Computed values

[HSE06] Ca4Bi0.467Sb1.533O in I4/mmm, random solid solution: calculated bandgap energy = 1.51 eV
[r2SCAN+rVV10] wurtzite indium phosphide: E_form = -0.35 eV per atom [measured: InP (F-43m): formation enthalpy -75 kJ/mol (298 K, thermochemical tables)]
[PBE+U] hexagonal Li4Eu4GaSn3 in P63mc: maximum atom-resolved spin moment = 6.770 μ_B
[r2SCAN+rVV10] monoclinic NaIn2UBr8 in P2/m: E_form = -1.23 eV per atom
[r²SCAN] tetragonal YCo2Sb2 in P4/nmm: total spin moment (SOC included) = 0.80 μB per formula unit
[r2SCAN+rVV10] P63/mmc BN(0001) on P63/mmc MoS2(0001): work of separation (WoS) = 0.37 J m⁻², d_min (film–substrate) = 3.22 Å, interface dipole (ID) = -0.21 eV
[r2SCAN+rVV10] monoclinic Cs6AuH2Br3 in C2/m: effective mass of electrons = 0.59 m₀
[r2SCAN+U] AgCuMnF6 in P42nm: relative change in magnetic moment per unit volumetric strain, (dM/M)/(dV/V) = -0.14, bulk modulus of elasticity = 98.6 GPa
[r²SCAN] Ba3V2O3S4 in P63, (10-11) surface, ending in BaS over S and, on the other side, ending in BaS over V: average surface energy = 0.58 J m⁻², azimuthally averaged mean surface stress (tensile > 0) = 0.2 N/m
[r2SCAN+SOC] tetragonal AgCu2PS4 in I-42m: 900 K thermoelectric power (TEP) without doping = -343 μV/K
[r²SCAN] ferroelectric orthorhombic hafnia, substitutional La on the Hf site complexed with substitutional Si on the Hf site (La_Hf–Si_Hf): metastable (-1/-2) charge transition level above the VBM = 4.57 eV
[r²SCAN] TiIr2 in Immm, (015) surface (remark: perhaps lowered by a distortion): γ_surf = 1.79 J m⁻²